First-principles data

CuAl(001) (C2/m) grown on InGaAs2(100) (P-4m2) [zincblende (110)] / r2SCAN+rVV10 / shortest film–substrate distance: 2.40 Å / potential step due to the interface dipole: 0.09 eV
half-Heusler NiSbY / revPBE / calculated smallest direct gap: 1.13 eV
H26Mg7Sr6 (C2/m, No. 12) / r2SCAN meta-GGA / density: 2.60 g/cm^3
perovskite IrO3Sr (Pnma, No. 62), (100) surface, 5.6 Å film / r2SCAN+SOC / electron work function: 4.37 eV; vs expt.: IrO3Sr (orthorhombic perovskite, Pnma): work function 5.3 eV (film, XPS secondary electron cut-off)
BaPd2S4Sn (I-42m, No. 121) / r2SCAN meta-GGA / absorption cross section per unit volume of a small sphere in water from 400 to 700 nm: 16 μm²/μm³ / absorption cross section per unit volume of a small sphere in water from 700 to 1350 nm: 8.8 μm²/μm³
single-layer α-In2Se3 (octahedral In down) contacted by MoSi2(110) / r2SCAN+rVV10 with HSE06 band edges (remark: this method failed a lab check: a barrier's change between two contacts, against spectra) / ΦBn: -0.558 eV / ΦBp: 2.096 eV
AgRu2Sc3 (P4/mmm, No. 123) / r2SCAN meta-GGA / nearest-neighbour Sc–Ru distance: 2.71 Å / nearest-neighbour Sc–Ag distance: 2.98 Å
Al4Au2CaSi (P4/nmm, No. 129) / r2SCAN meta-GGA / bulk modulus B: 100 GPa
CuS7SnTb3 (P63, No. 173) / r2SCAN meta-GGA / vibrational frequency with the highest IR intensity: 202 cm⁻¹ / infrared intensity IIR of the strongest IR-active phonon: 991 km/mol / IR intensity summed over all modes: 4598 km/mol / maximum polar LO phonon wavenumber: 397 cm⁻¹
tetragonal germanium disulfide (I-42d, No. 122) / r2SCAN+rVV10 / shear modulus: 17 GPa / E: 42 GPa; vs expt.: GeS2 (amorphous): shear modulus 8.9 GPa, Young's modulus 20 GPa
F5LiNaPd (C2/c, No. 15) / r2SCAN meta-GGA / modulus of the lithium nuclear quadrupole coupling e²Qq/h: 0.058 MHz / highest zero-field quadrupole resonance frequency of the Li nuclei: 0.029 MHz
BaNi2P4 (Immm, No. 71) / HSE06 + SOC / intrinsic Seebeck coefficient along the a axis at 300 K: 3 uV/K / intrinsic Seebeck coefficient along the a axis at 600 K: 5 uV/K / intrinsic Seebeck coefficient along the a axis at 900 K: 8 uV/K / Seebeck coefficient along b at zero doping and T = 300 K: 7 uV/K / Seebeck coefficient along b at zero doping and T = 600 K: 14 uV/K / Seebeck coefficient along b at zero doping and T = 900 K: 19 uV/K
ZnAlSn2As4 (I-42m) / r2SCAN+rVV10 / N(EF): 0.30 per eV per atom
CoSi/3C-SiC(110) stack / r2SCAN meta-GGA / interface energy per unit area: 2.80 J m-2
Tb2O3 (terbium(III) oxide) (Ia-3, No. 206) / r2SCAN meta-GGA / mean atomic volume: 15.2 Å³ per atom; vs expt.: volume 15.36 Å³/atom (diffraction)
S4Sc2Zn (Fd-3m, No. 227), Vac_Sc, in the growth that favours it most / r2SCAN with HSE06 band edges (remark: further charges may be stable) / defect formation energy at the valence band maximum (q = +3): 1.79 eV / defect formation energy at the valence band maximum (q = +2): 2.06 eV / defect formation energy at the valence band maximum (q = +1): 2.21 eV / defect formation energy at the valence band maximum (q = -1): 4.20 eV / defect formation energy at the valence band maximum (q = -3): 6.14 eV